Calculated properties

At the PBEsol+DMFT level, cubic Pb2HfNbO6 in Fm-3m shows an electronic heat capacity coefficient γ of 17.36 mJ/(mol K²). According to PBEsol+DMFT, FeCoSi in P63/mmc has an electronic heat capacity coefficient γ of 87.24 mJ/(mol K²). According to PBEsol+DMFT, hexagonal WCo in P6_3/mmc has an electronic heat capacity coefficient γ of 5.590 mJ/(mol K²). At the PBEsol+DMFT level, tetragonal TiCo4Ni4 in I4/mmm shows an electronic heat capacity coefficient γ of 113.49 mJ/(mol K²). At the PBEsol+DMFT level, orthorhombic TiCoSi in Pnma shows an electronic heat capacity coefficient γ of 7.374 mJ/(mol K²). According to PBEsol+DMFT, a (0001)-oriented film of Pd3Ni (approx. thickness 9 Å, Pt instead of the outermost Pd) has an electronic heat capacity coefficient γ of 46.64 mJ/(mol K²). At the PBEsol+DMFT level, TaPd2 in I4/mmm shows an electronic heat capacity coefficient γ of 3.489 mJ/(mol K²). According to PBEsol+DMFT, Cs2RhBr5 in P4/mmm has an electronic heat capacity coefficient γ of 8.784 mJ/(mol K²). According to PBEsol+DMFT, Cr5Co in Cmmm (remark: not the ground state) has an electronic heat capacity coefficient γ of 46.260 mJ/(mol K²). At the PBEsol+DMFT level, a (100)-oriented tetragonal LaCo2SiP surface in I4mm (3.9 Å thick layer) shows an electronic heat capacity coefficient γ of 9.895 mJ/(mol K²). At the PBEsol+DMFT level, C15 Laves phase TaV2 shows an electronic heat capacity coefficient γ of 17.673 mJ/(mol K²). At the PBEsol+DMFT level, orthorhombic Mg2Co2Ga in Immm (in the unit cell of Mg2Pd2Ga) shows an electronic heat capacity coefficient γ of 27.685 mJ/(mol K²). According to PBEsol+DMFT, La2Ru2SnSi in P4mm has an electronic heat capacity coefficient γ of 10.704 mJ/(mol K²). At the PBEsol+DMFT level, TaNbRuCu in P2/m shows an electronic heat capacity coefficient γ of 7.612 mJ/(mol K²). According to PBEsol+DMFT, tetragonal HfTiGe2Te2 in P4mm has an electronic heat capacity coefficient γ of 2.808 mJ/(mol K²). At the PBEsol+DMFT level, Co3Si in Pm-3m shows an electronic heat capacity coefficient γ of 31.520 mJ/(mol K²). According to PBEsol+DMFT, tetragonal NbGe2 in I4/mmm has an electronic heat capacity coefficient γ of 2.292 mJ/(mol K²). As measured, NbGe2 (P6222) has a Sommerfeld coefficient of 7.35 mJ/(mol K²) (by heat capacity, on a single crystal). According to PBEsol+DMFT, Sc2PdZn in P4/mmm has an electronic heat capacity coefficient γ of 5.988 mJ/(mol K²). According to PBEsol+DMFT, tetragonal MoPt2Ag in P4/mmm has an electronic heat capacity coefficient γ of 6.300 mJ/(mol K²). At the PBEsol+DMFT level, triclinic TaVSe5 in P-1 shows an electronic heat capacity coefficient γ of 14.420 mJ/(mol K²). According to PBEsol+DMFT, tetragonal Ti2TaAl in P4/mmm has an electronic heat capacity coefficient γ of 10.688 mJ/(mol K²). At the PBEsol+DMFT level, hexagonal LaCoZn in P-6m2 shows an electronic heat capacity coefficient γ of 9.177 mJ/(mol K²). According to PBEsol+DMFT, hexagonal TiTe2 in P6_3mc has an electronic heat capacity coefficient γ of 4.638 mJ/(mol K²). At the PBEsol+DMFT level, hexagonal Zr6RuInSi in P-6 shows an electronic heat capacity coefficient γ of 23.787 mJ/(mol K²).